DFT results

When Sr4SiGeO8 (space group F222) is calculated with r²SCAN (remark: doubtful), the hole effective mass (harmonic mean over directions) is 2.357 m₀. Experiment gives unstrained MgGeO3 (Pbca) an optical gap of 5.68 eV (polycrystal, 295 K, diffuse reflectance). When magnesium metagermanate (space group P2₁/m) (-3% [010] uniaxial strain) is calculated with r²SCAN, the calculated minimum direct band gap is 4.282 eV. We ran r²SCAN+rVV10 on BaMg₂As₂ (space group I4/mmm) and found that its Vzz at the Ba nucleus is 0.97 ×10²¹ V/m², its asymmetry parameter of the electric field gradient at Ba is 0.00, its absolute value of eQV_zz/h at the barium nucleus is 5.53 MHz, its position of the highest-frequency peak in the barium NQR spectrum is 2.77 MHz, its Vzz at the Mg nucleus is 0.39 ×10²¹ V/m² and its asymmetry parameter of the electric field gradient at Mg is 0.00. We ran r²SCAN+U on Rb₃ThU₂O₉ (space group P3m1) and found that its density of states effective mass for electrons is 26 m₀, its NC (300 K) is 3.4e+21 cm^-3, its energy difference from the first conduction band to the next with the same spin is 0.45 eV, its energy of the opposite-spin conduction band minimum above the CBM is 0.03 eV, its mh* (DOS) is 23 m₀ and its hole effective density of states (Nv) at 300 K is 2.8e+21 cm^-3. When PbNiIO6 (space group P312) is calculated with r²SCAN, the mean Ni spin moment together with the spin it induces in its surroundings is 1 μB. We ran r²SCAN on B2 TaRu (space group Pm-3m) and found that its mean Bader basin volume V_Bader of Ta is 13.5 Å³ and its mean Bader basin volume V_Bader of Ru is 18.0 Å³. We ran r²SCAN on TiZn₃Ga₃ (space group R-3m) and found that its real part of the dielectric function at 633 nm is 5.0 and its imaginary permittivity ε″ at 633 nm is 26. We ran r²SCAN on Sc₄Pt₂Au (space group R-3m) and found that its maximum ρλ over the transport axes is 19.0 ×10⁻¹⁶ Ω m². We ran r²SCAN on Al₂STe₂ (space group Imm2) and found that its enthalpy of formation is -0.76 eV atom⁻¹. When Br incorporated on the S sublattice in AgCu₂TiS₄ (space group I-42m) (1 in every 16 substituted) is calculated with r²SCAN, the substitution energy E_sub is -0.69 eV. When SnGeO₄ (space group Cmmm) (under biaxial strain of +1.2% in the (100) plane) is calculated with sX-LDA, the calculated minimum direct band gap is 2.604 eV. We ran r²SCAN on MgZrBi (space group P4/nmm) and found that its unscreened free-carrier plasma energy ħω_p is 2.89 eV, its lowest principal unscreened plasma frequency is 0.67 eV, its lowest plasmon frequency is 15.41 eV, its fraction of incident sunlight absorbed by an opaque specimen is 55 %, its daylight transmittance of a 10 nm film is 20 % and its spectral extent of optical hyperbolicity is 0.34 eV. When chalcopyrite silver aluminium telluride is calculated with r²SCAN+rVV10 and r²SCAN, the mean optical dielectric constant is 7.62. When a randomly substituted solid solution of AlₓV₁₋ₓSb (x = 0.867) (space group F-43m) is calculated with HSE, the calculated band gap is 1.08 eV. When NbTaGa (space group P6₃/mmc) is calculated with r²SCAN, the enthalpy of formation is -0.22 eV atom⁻¹. When wolframite indium niobate is calculated with r²SCAN, the density of states effective mass for electrons is 3.0 m₀, the NC (300 K) is 1.3e+20 cm^-3, the energy distance from the lowest conduction band to the next is 0.07 eV, the effective hole mass is 2.7 m₀, the mh* (DOS) is 4.2 m₀ and the hole effective density of states (Nv) at 300 K is 2.2e+20 cm^-3.